Benchmark for ZrC (Fm-3m)

### Heat capacity at 300 K
| source | value | notes |
|---|---|---|
| a learned potential, quasi-harmonic to first order, at constant pressure, on a structure that the potential relaxed and DFT didn't | 37.4 J/(K mol ZrC) | calculated |
| lab | 37.9 J/(mol K) | heat capacity, 298 K |
| lab | 38 J/(mol K) | heat capacity |
| lab | 37.9 J/(mol K) | heat capacity, 298 K |
| lab | 9.13 cal/(mol K) | heat capacity, 298.15 K |

### Thermal expansion at 300 K
| source | value | notes |
|---|---|---|
| a learned potential, quasi-harmonic to first order, on a structure that the potential relaxed and DFT didn't | 5.3 10⁻⁶/K | calculated |
| lab | 6.82 10⁻⁶/K | - |
| lab | 6.66 10⁻⁶/K | ceramic, 298 to 1073 K, hot-pressed or sintered |
| lab | 6.73 10⁻⁶/K | 293 to 1373 K |